DFT results

r²SCAN run on ReB2-type MnB2 finished: shear modulus μ = 239 GPa, Young's modulus = 549 GPa
r²SCAN run on Ge3 La2 Mn1 Ni4 [P-4m2] finished: electron occupation of the 3d subshell per nickel atom = 8.9, occupied Ni 3d band center relative to the Fermi level = -1.97 eV, electron occupation of the 4s subshell per germanium atom = 1.4, occupied Ge 4s band center relative to the Fermi level = -8.96 eV, electron occupation of the 4p subshell per germanium atom = 3.2, occupied Ge 4p band center relative to the Fermi level = -3.11 eV
r2SCAN+rVV10 with HSE06 band edges run on C19H20O [Cmc21], O vacancy finished: zero-phonon line for electron capture in charge state +1 = 3.06 eV, Franck–Condon shift for electron capture at charge +1 = 0.20 eV, mean phonon energy ħω for electron capture at q = +1 = 127 meV, lower limit of the Huang-Rhys parameter for electron capture at q = +1 = 1.6, classical barrier height Eb for radiationless electron capture at defect charge +1 = 10.16 eV, emission maximum assuming radiative electron capture by a center of charge +1 = 2.86 eV
r²SCAN run on VCrB2 [Amm2], 3 + 3 superlattice finished: mass per unit volume = 6.016 g/cc, average nearest-neighbor distance = 1.973 Å, a-axis length = 8.771 Å, b = 2.971 Å, cell length c = 7.916 Å, average distance d_avg from Cr to the 7 nearest atoms = 2.208 Å
r2SCAN + spin-orbit coupling run on Ba1 F5 Sc1 [C2/c], electrons in the conduction band (remark: The electrons are so heavy that they may hop rather than move in bands, which the calculation assumes) finished: Seebeck coefficient S at T = 600 K and doping concentration 1e+18 cm⁻³ = -834 μV K⁻¹, Seebeck coefficient S at T = 600 K and doping concentration 1e+19 cm⁻³ = -636 μV K⁻¹, Seebeck coefficient S at T = 600 K and doping concentration 1e+20 cm⁻³ = -437 μV K⁻¹, Seebeck coefficient S at T = 600 K and doping concentration 1e+21 cm⁻³ = -237 μV K⁻¹
r²SCAN run on Li2Mg3NpS6 [C2/m] finished: net magnetization = 0.0 Bohr magnetons per atom
r²SCAN run on Ca1 O6 Rh1 Te1 [P312] finished: EFG Vzz (Te) = 9.40 ×10²¹ V/m², asymmetry parameter η of the Te EFG tensor = 0.17, EFG Vzz (O) = -12.0 ×10²¹ V/m², asymmetry parameter η of the O EFG tensor = 0.66, unsigned quadrupole coupling constant (QCC) of O = 7.45 MHz, highest O NQR frequency = 2.08 MHz
r2SCAN+rVV10 run on Ba2ZnHfTe5 [Cmc21] finished: unsigned quadrupole coupling constant (QCC) of Hf = 1076 MHz, highest Hf NQR frequency = 230 MHz
RPA@r2SCAN run on Mg3GeO [Pm-3m] finished: E_f = -1.2 eV/atom
HSE06 + spin-orbit coupling run on Ca1 Sn4 Te5 [Immm] finished: σc/τ (undoped, 300 K) = 0.00017 ×10¹⁸ per Ω m s, σc/τ (undoped, 600 K) = 0.027 ×10¹⁸ per Ω m s, σc/τ (undoped, 900 K) = 0.21 ×10¹⁸ per Ω m s
r²SCAN run on Ge2 O7 Sr2 Zn1 [P-421m] finished: band center of the strongest IR absorption = 310 cm-1, highest infrared intensity among the vibrational modes = 1352 km/mol, total infrared absorption intensity = 5840 km/mol, maximum polar LO phonon wavenumber = 863 cm-1
BLYP run on B2 RuAl [Pm-3m] finished: orientation-averaged shear modulus G = 88.8 GPa, isotropic Young's modulus = 230 GPa, Poisson coefficient ν in the isotropic approximation = 0.292, C11 = 286 GPa, C12 = 133 GPa, C13 = 133 GPa; vs experimental value: shear modulus = 106 GPa (polycrystal, experimental column of Table 8), Young's modulus = 267 GPa (B2), Poisson's ratio = 0.28 (polycrystal, experimental column of Table 8)